Calculated properties

crystal & symmetry & functional & result \\
\hline
orthorhombic LaAlBr₆ & Pnna & an estimate of Ce³⁺'s light (r²SCAN+U ΔSCF and a learned potential's force constants) & estimated Stokes shift of Ce³⁺ 0.11 eV; estimated width of each of Ce³⁺'s two emission bands at 300 K 127 meV \\
trigonal Ba₃CoSn₂O₉ & P-3m1 & r²SCAN+U & theoretical least direct gap 0.67 eV; theoretical band gap with spin-orbit coupling 0.63 eV \\